## TlScSe2 (space group I4/mcm)
PET-OMAD-S (machine-learned potential) results
remark: without LO-TO splitting
highest-frequency Γ mode without LO–TO splitting: 317 cm^-1

## L21 SnPd$_2$Y
PBEsol results
remark: without LO-TO splitting
highest-frequency Γ mode without LO–TO splitting: 175 cm^-1

## tetragonal YOCl
HSE06 results
remark: without LO-TO splitting
highest-frequency Γ mode without LO–TO splitting: 525 cm^-1

## O3-ScNaO$_2$ (space group R$\bar{3}$m)
PBEsol results
remark: without LO-TO splitting
highest-frequency Γ mode without LO–TO splitting: 528 cm^-1

## Na2Ge3P3 (space group C2/m)
r2SCAN+rVV10 results
remark: without LO-TO splitting
highest-frequency Γ mode without LO–TO splitting: 388 cm^-1

## half-Heusler IrTiSb (space group F$\bar{4}$3m)
LDA results
remark: without LO-TO splitting
highest-frequency Γ mode without LO–TO splitting: 234 cm^-1

## Sc$_2$PC$_2$ (space group I4/mmm)
PET-OMAD-S (machine-learned potential) results
remark: without LO-TO splitting
highest-frequency Γ mode without LO–TO splitting: 931 cm^-1

## AgCd (space group Pm-3m), at 6 GPa
r2SCAN results
remark: without LO-TO splitting
highest-frequency Γ mode without LO–TO splitting: 151 cm^-1

## AlB2-type TiB2 (space group P6/mmm), -1.2% uniaxial strain along [1-100]
PET-MAD-S 1.6 (machine-learned potential) results
remark: without LO-TO splitting
highest-frequency Γ mode without LO–TO splitting: 841 cm^-1

## Al$_3$PSb$_2$ (space group P3m1)
PBEsol results
remark: without LO-TO splitting
highest-frequency Γ mode without LO–TO splitting: 413 cm^-1

## Zn$_2$STe (space group P3m1)
PBEsol results
remark: without LO-TO splitting
highest-frequency Γ mode without LO–TO splitting: 298 cm^-1

## Al$_3$Ag (space group Cmmm)
PBEsol results
remark: without LO-TO splitting
highest-frequency Γ mode without LO–TO splitting: 328 cm^-1

## fluorite-type LuH$_2$, +2.25% (001) biaxial strain, out-of-plane dimension fixed
vdW-DF-cx results
remark: without LO-TO splitting
highest-frequency Γ mode without LO–TO splitting: 1174 cm^-1
expt.: unstrained LuH2 (Fm-3m): highest zone-centre phonon = 1200 cm⁻¹ (powder, Raman spectroscopy)

## LiPN$_2$ (space group I$\bar{4}$2d), at 10 gigapascals
PBEsol results
remark: without LO-TO splitting
highest-frequency Γ mode without LO–TO splitting: 1068 cm^-1

## Cu3Au-type Ir$_3$V
PBEsol results
remark: without LO-TO splitting
highest-frequency Γ mode without LO–TO splitting: 185 cm^-1

## Al$_3$BN$_2$P$_2$ (space group P$\bar{4}$m2)
PBEsol results
remark: without LO-TO splitting
highest-frequency Γ mode without LO–TO splitting: 718 cm^-1